Computed values

Within r2SCAN meta-GGA, beta-TeO2 (space group Pbca) is found to have an ε∞ (r2SCAN) of 4.55. As measured, TeO2 (alpha, tetragonal paratellurite, P41212) has an electronic permittivity of 5.38 (single crystal, along c, 300 K, FT-IR reflectance).

Within r2SCAN meta-GGA, high-temperature clinoenstatite (MgSiO3) is found to have an ε∞ (r2SCAN) of 2.68. In the lab, MgSiO3 (Pbca) shows an electronic permittivity of 2.66 (along c, 60 K, polarised infrared reflectance).

LuTeI (space group Pmmn) was studied in r2SCAN meta-GGA, where its ε∞ (r2SCAN) equals 6.00.

Within r2SCAN meta-GGA, ordered Sr0.5Ca0.5TeO3 (space group P1, no. 1) is found to have an ε∞ (r2SCAN) of 3.58.

BaMg3S4 (space group Pm) was studied in r2SCAN meta-GGA, where its ε∞ (r2SCAN) equals 3.91.

Within r2SCAN meta-GGA, MgHg3F6 (space group R32) is found to have an ε∞ (r2SCAN) of 3.27.

CsIBr2 (space group R-3m, no. 166) was studied in r2SCAN meta-GGA, where its ε∞ (r2SCAN) equals 3.53.

Within r2SCAN meta-GGA, Cs2PtP2 (space group Cmcm, no. 63) is found to have an ε∞ (r2SCAN) of 6.56.

Within r2SCAN meta-GGA, B1 CsH is found to have an ε∞ (r2SCAN) of 2.87.

HgIn2Se2 (space group P-6m2, no. 187) was studied in r2SCAN meta-GGA, where its ε∞ (r2SCAN) equals 7.36.

NaMoO2(PO4) (space group Fddd, no. 70) was studied in r2SCAN meta-GGA, where its ε∞ (r2SCAN) equals 2.84.

malayaite (CaSnSiO5) was studied in r2SCAN meta-GGA, where its ε∞ (r2SCAN) equals 3.21.